Computed values

When O5Ta2 in #55 is calculated with SevenNet-0 (machine-learned potential), the volume is 18.6 Å³/atom. Measurements on O5Ta2 (Pmmm) find a volume of 12.73 Å³/atom (diffraction).